Computed values

Na3CoF6 (space group P2_1/c) by r²SCAN+U → energy above the ground-state hull 0.0 meV per atom, density 3.31 g/cm3
Al3NAs2 (space group I-4m2), at 8 GPa by HSEsol → theoretical bandgap energy 1.16 eV
Pd2InGe (space group P2_1/m) by r2SCAN meta-GGA → elastic constant C11 147 GPa, elastic constant C12 108 GPa, elastic constant C13 111 GPa, elastic constant C22 192 GPa, elastic constant C23 79.3 GPa, elastic constant C33 134 GPa
BaPdS2 (space group Cmcm) by r²SCAN+rVV10 → shortest Pd–S distance 2.37 Å, shortest Ba–S distance 3.14 Å
MnB (space group I4_1/amd), (001) surface by r2SCAN meta-GGA → WF 3.67 eV
V3Rh4Zn (space group Pmma) by r2SCAN meta-GGA → average net Bader charge per V atom 1.12 e, average net Bader charge per Rh atom -0.90 e, average net Bader charge per Zn atom 0.24 e
TlAgCrCl6 (space group C2) by r²SCAN+U+rVV10 → shortest Cr–Cl distance 2.32 Å, shortest Ag–Cl distance 2.48 Å, shortest Tl–Cl distance 3.05 Å
Fr2CoO3 (space group Cmcm) by r2SCAN meta-GGA → ⟨μ_spin(Co)⟩ including induced moments 4.5 μB
BaZn3O4 (space group Cmmm) by HSE12s → conduction-band effective mass 0.37 mₑ
Ca2TaVO6 (space group P2_1/c), (010) surface, terminated by 2 O over Ca, from the bulk band edges by r²SCAN+U → valence band maximum below the vacuum level 4.84 eV
CePdP (space group P6_3/mmc) by r2SCAN meta-GGA → Ce 5d electron count per atom (filled states) 2.0, centre of gravity of the occupied Ce 5d states with respect to the Fermi energy -3.32 eV, Ce 4f electron count per atom (filled states) 1.2, centre of gravity of the occupied Ce 4f states with respect to the Fermi energy -0.54 eV, Pd 4d electron count per atom (filled states) 9.2, centre of gravity of the occupied Pd 4d states with respect to the Fermi energy -3.93 eV
BaAu2SiSe4 (space group I222), (001) surface, film thickness 12.4 Å by TM (remark: doubtful: it includes the strain energy of another functional's geometry) → surface energy σ 0.37 J m⁻²
ordered Ge0.125Si0.875 (space group P-43m) by r2SCAN meta-GGA → density 2.73 g/cm3, energy relative to competing phases 4 meV per atom, E_coh per atom 4.57 eV per atom
pyrite-type MnTe2 (space group Pa-3) by r²SCAN+rVV10 → fractional change in magnetic moment per fractional change in volume 0.28, hydrostatic bulk modulus 44.1 GPa; vs measured: bulk modulus = 34.6 GPa (high-pressure neutron powder diffraction)
Ru2Si (space group Fm-3m) by CHGNet 0.3.0 (machine-learned potential) (remark: without LO-TO splitting) → highest Γ-point phonon frequency 251 cm^-1
Li2GeO3 (space group Cmc2_1) by r2SCAN meta-GGA → theoretical minimum direct band gap 4.491 eV; vs measured: optical gap = 6.0 eV